Calculated properties

Na2InYI6 in R3 by GGA-PBEsol (remark: without LO-TO splitting) → highest-frequency Γ mode without LO–TO splitting 163 cm⁻¹
AgZn3 in I4/mmm by r2SCAN meta-GGA → room-temperature resistivity 7.1 uOhm cm
Fe2NiPt in I4/mmm by r2SCAN meta-GGA → net magnetic moment μ 1.77 Bohr magnetons per atom
RbAsH2 in Pmmn by r²SCAN shifted to the HSE06 gap → static refractive index n(0) 1.81, ion-clamped dielectric constant 3.28, refractive index n (λ = 589 nm) 1.92, optical anisotropy Δn in the long-wavelength limit 0.106, birefringence (λ = 589 nm) 0.215, absorption threshold for vertical transitions at α = 1 μm⁻¹ 2.47 eV
SrAs in P-62m, free holes by r²SCAN + SOC (remark: The undoped crystal's own electrons and holes change the coefficient by 10 μV/K or more up to 10¹⁸ per cm³ at 300 K, up to 10¹⁹ at 600 K and up to 10²⁰ at 900 K, and the second set's often at heavier doping and lower temperature too. Those values, of which some even have their sign reversed, hang on the gap, and on giving electrons and holes the same relaxation time. r2SCAN usually makes a gap too narrow. HSE06 gives these bands a gap of 0.55 eV) → Seebeck coefficient α for a doping density of 1e+18/cm³ at 600 K -136 μV/K, Seebeck coefficient α for a doping density of 1e+19/cm³ at 600 K 217 μV/K, Seebeck coefficient α for a doping density of 1e+20/cm³ at 600 K 168 μV/K, Seebeck coefficient α for a doping density of 1e+21/cm³ at 600 K 62 μV/K
TiPt4Al3 in Pmma by r2SCAN meta-GGA → Pt–Al nearest-neighbor distance 2.65 Å, Ti–Pt nearest-neighbor distance 2.70 Å
α-Sn2P2O7 in P21/c, holes by r²SCAN + SOC → (S²σ/τ)_max at T = 300 K 14 ×10¹⁰ W/(m K² s), (S²σ/τ)_max at T = 600 K 27 ×10¹⁰ W/(m K² s), (S²σ/τ)_max at T = 900 K 32 ×10¹⁰ W/(m K² s)
Rb2N2Cl in C2/m by r²SCAN+rVV10 → E above hull 13 meV atom⁻¹, cohesive energy (E_coh) 3.56 eV atom⁻¹, density ρ 2.89 g/cm^3
Fe3Pd4Au in Pmma by r2SCAN meta-GGA → Fermi-level density of states 0.53 per eV per atom
Tl4V2O7 in P-3m1, electrons by r²SCAN + SOC → Seebeck coefficient α for a doping density of 1e+18/cm³ at 600 K -632 μV/K, Seebeck coefficient α for a doping density of 1e+19/cm³ at 600 K -434 μV/K, Seebeck coefficient α for a doping density of 1e+20/cm³ at 600 K -239 μV/K, Seebeck coefficient α for a doping density of 1e+21/cm³ at 600 K -83 μV/K
CaAgAs in P6_3mc by r2SCAN meta-GGA → average volume of calcium atoms by Bader partitioning 14.0 Å3, average volume of silver atoms by Bader partitioning 22.9 Å3, average volume of arsenic atoms by Bader partitioning 29.4 Å3
wakefieldite (yttrium orthovanadate), at 3 GPa by r2SCAN meta-GGA → lowest optical-branch frequency at the BZ center (negative for an imaginary mode) 71.14 cm⁻¹, lattice thermal conductivity at 300 K, averaged over x, y and z 9.344 W/m·K, lattice contribution to the thermal conductivity normal to the c axis at 300 K 8.534 W/m·K, c-axis phonon thermal conductivity κph at T = 300 K 10.96 W/m·K, κl,avg (300 K, no isotope scattering) 9.353 W/m·K [measured: YVO4 (I41/amd): thermal conductivity = 9.5 W/(m K) (single crystal, along c, undoped, approximate literature average); YVO4 (I41/amd) at ambient pressure: thermal conductivity = 12.1 W/(m K) (along c, 295 K, quasi-one-dimensional flash method), thermal conductivity = 8.9 W/(m K) (in the basal plane, 295 K, quasi-one-dimensional flash method)]
Bi3SbTe6 in P21/m by HSE06 hybrid DFT → calculated band gap 0.95 eV
PbThI6 in P-31c by r²SCAN+rVV10 → E above hull 49 meV atom⁻¹, cohesive energy (E_coh) 3.38 eV atom⁻¹, density ρ 5.62 g/cm^3, spin-orbit-corrected formation energy per atom -1.070 eV atom⁻¹
Rb3U3NpS8 in R-3m by r²SCAN+rVV10 → Fermi-level density of states 0.24 per eV per atom
K3P6N11 in P4_132, potassium self-interstitial by r²SCAN with HSE06 band edges → (+/0) thermodynamic transition level above the valence band edge 4.96 eV
PdNi7 in Fm-3m, neutral nickel on the palladium site, 32-atom cell by GGA-PBEsol → N(E) within ~0.4 eV of EF 1.532 states/eV per atom, DOS spin polarization near EF -64.36 %, highest spin moment of any atom 0.704 μ_B
AcPdBr in P-3m1 by r²SCAN+rVV10 → E above hull 68 meV atom⁻¹, cohesive energy (E_coh) 4.71 eV atom⁻¹, density ρ 7.26 g/cm^3, spin-orbit-corrected formation energy per atom -1.454 eV atom⁻¹
4H-silicon carbide, complex of hydrogen at an interstitial site and a phosphorus-for-carbon substitution by r2SCAN meta-GGA → (2+/0) thermodynamic transition level above the valence band edge 0.73 eV
Ag2PdBr4 in Cmce by r²SCAN+rVV10 → Pd–Br nearest-neighbor distance 2.46 Å, Ag–Br nearest-neighbor distance 2.74 Å
CsInBr2 in R-3m by GGA-PBEsol → volume 40.1 A^3/atom
NiAs-type CuSn in P6_3/mmc by r2SCAN meta-GGA → interband ε2 at 0.5 eV 43, interband ε2 at 0.75 eV 47, interband ε2 at 1 eV 39, interband ε2 at 1.25 eV 33, interband ε2 at 1.5 eV 33, interband ε2 at 2 eV 27
Ba2Pd4Al3 in Cmce by r2SCAN meta-GGA → plasma energy 3.07 eV, vF,rms 4.11 ×10⁵ m/s, ρλ 23.2 ×10⁻¹⁶ Ω m², smallest principal plasma frequency 2.59 eV, largest principal value of ωp 3.45 eV, ρ0λ along the best axis 19.0 ×10⁻¹⁶ Ω m²
rock salt strontium selenide, nitrogen-for-selenium substitution, in the growth that favours it most by r²SCAN+rVV10 with HSE06 band edges → defect formation energy at the valence band maximum (q = +2) 0.93 eV, defect formation energy at the valence band maximum (q = +1) 1.26 eV, defect formation energy at the valence band maximum (q = 0) 1.74 eV, defect formation energy at the valence band maximum (q = -1) 3.16 eV
BaFe2F8 in C2 by r²SCAN+U → E above hull 4 meV atom⁻¹, density ρ 4.35 g/cm^3
Tl2VBr2Cl4 in Immm by r²SCAN+U+rVV10 → size of the spin moment per vanadium atom with spin-orbit interaction included 0.99 μ_B
Sr4RhBr5 in C2/m by r²SCAN+rVV10 → electron effective mass 0.56 m0
C13H14N4OS in P2_1 by r²SCAN+rVV10 shifted to the HSE06 gap → b-axis refractive index at 589 nm 1.67, n(589 nm) at 15° from the a axis 1.88, index of refraction at 589 nm for light polarized 27° from the c-axis 1.98
Sc3MgFe8 in R3m by r2SCAN meta-GGA → Sc 3d contribution to N(EF) in states per eV per Sc atom 0.41, Fe 3d contribution to N(EF) in states per eV per Fe atom 0.46
Co6AgP4 in P-6m2 by r2SCAN meta-GGA → principal component of the electric field gradient at the silver site 0.80 ×10²¹ V/m², asymmetry parameter η of the Ag EFG tensor 0.01
InGaP2(001) [zincblende (100)] with a CuBr(100) overlayer, fit 4 by r²SCAN+rVV10 → shortest interatomic distance across the interface 2.16 Å
MgHfN2 in R-3m, (10-14) surface, ending in MgHfN2 over MgHfN2 by r2SCAN meta-GGA → shift of the outer N atoms toward the vacuum, relative to the slab midplane -0.02 Å, shift of the outer Hf atoms toward the vacuum, relative to the slab midplane -0.07 Å, shift of the outer Mg atoms toward the vacuum, relative to the slab midplane -0.04 Å